DFT results

Crystal; Space group; Theory; Result; experimental value
lithium metagermanate; Cc; r²SCAN; "ρ_calc 3.54 g/cm^3; atomization energy per atom 4.69 eV per atom"; Li2GeO3 (Cmc21): density 3.53 g/cm³ (294 K)
defect chalcopyrite cadmium gallium telluride; -; PBEsol; "second-order elastic constant C13 25.55 GPa; second-order elastic constant C33 47.34 GPa; second-order elastic constant C44 25.33 GPa; νH 0.260; polycrystalline longitudinal elastic wave velocity vl 3.058 km/s; polycrystalline shear wave velocity 1.741 km/s"; -
Br6CdMgRb2; P4/m; r²SCAN; cell volume per atom 31.4 Å3/atom; -
potassium fluoride; Fm-3m; PBE; cell volume per atom 19.9 Å3/atom; volume 19.11 Å³/atom (diffraction)
P2PdRb2; Cmcm; r2SCAN+rVV10; cell volume per atom 28.1 Å3/atom; -
CsCl-type CsF; Pm-3m; HSE06; formation energy per atom -2.60 eV per atom; CsF (cubic, Fm-3m): formation enthalpy -553.5 kJ/mol (298 K)
Hg2Nb2O7; Fd-3m; r²SCAN; "ρ_calc 8.06 g/cm^3; decomposition energy ΔEd (compound minus competing phases) -11 meV per atom; atomization energy per atom 5.06 eV per atom"; -
AsNbTi; I4/mmm; r²SCAN; "ρ_calc 7.33 g/cm^3; atomization energy per atom 5.38 eV per atom; electronic DOS g(EF) 0.59 per eV per atom"; -